Computed values

Crystal & Symmetry & System & expt. & Method & Remark & Result \\
\hline
tarapacaite (CrK$_2$O$_4$) & - & - & volume = 16.84 Å³/atom (diffraction) & DFT (LDA) & - & V/N 15.1 Å³ per atom \\
Cu2MgRh4S8 & R-3m & holes & - & HSE06 with spin–orbit coupling & - & S (300 K, doping 1e+18 cm⁻³) 745 μV K⁻¹; S (300 K, doping 1e+19 cm⁻³) 546 μV K⁻¹; S (300 K, doping 1e+20 cm⁻³) 348 μV K⁻¹; S (300 K, doping 1e+21 cm⁻³) 151 μV K⁻¹ \\
Rh$_2$Ta & Pnma & - & - & DFT-r2SCAN & without LO-TO splitting & top zone-centre optical mode 234 1/cm \\
MgCd3Sb8Si2Br16 & P3m1 & - & - & DFT-HSE06 & - & calculated VBM–CBM gap 1.41 eV \\
Au$_6$MgBa$_2$Si & R-3m & - & - & DFT-r2SCAN & - & imaginary part of the interband dielectric function at 0.5 eV 60; imaginary part of the interband dielectric function at 0.75 eV 43; imaginary part of the interband dielectric function at 1 eV 35; imaginary part of the interband dielectric function at 1.25 eV 29; imaginary part of the interband dielectric function at 1.5 eV 19; imaginary part of the interband dielectric function at 2 eV 11 \\
Ga$_3$Rh$_4$Mg & Pmmm & - & - & DFT-r2SCAN & - & imaginary part of the interband dielectric function at 0.5 eV 22; imaginary part of the interband dielectric function at 0.75 eV 21; imaginary part of the interband dielectric function at 1 eV 22; imaginary part of the interband dielectric function at 1.25 eV 22; imaginary part of the interband dielectric function at 1.5 eV 20; imaginary part of the interband dielectric function at 2 eV 18 \\
YBaF$_5$ & P4/mmm & (001) biaxial strain, ε = -1.5% & - & DFT-r2SCAN & - & calculated VBM–CBM gap 7.33 eV \\
Al$_5$AuNiLa & Imm2 & - & - & DFT-r2SCAN & - & mean Bader effective charge Q$_B$ of La 1.48 e; mean Bader effective charge Q$_B$ of Ni -3.38 e; mean Bader effective charge Q$_B$ of Au -3.66 e; mean Bader effective charge Q$_B$ of Al 1.11 e \\
YHfZr & P3m1 & - & - & DFT (LDA) & - & V/N 23.3 Å³ per atom \\
cubic scandium antimonide (100) on fcc rhodium(100) & - & - & - & r2SCAN+rVV10 & - & work of separation W$_{sep}$ 3.48 J/m2; shortest interatomic distance across the interface 2.53 Å; Φ(ScSb) − Φ(Rh) -0.899 eV \\
ZrSc$_2$La & Pmmm & - & - & DFT-r2SCAN & - & enthalpy of formation 0.10 eV atom⁻¹ \\
EuNaS$_2$ & R-3m & - & - & DFT-r2SCAN & - & site-projected magnetic moment of Eu 6.32 μ_B; site-projected magnetic moment of S -0.18 μ_B \\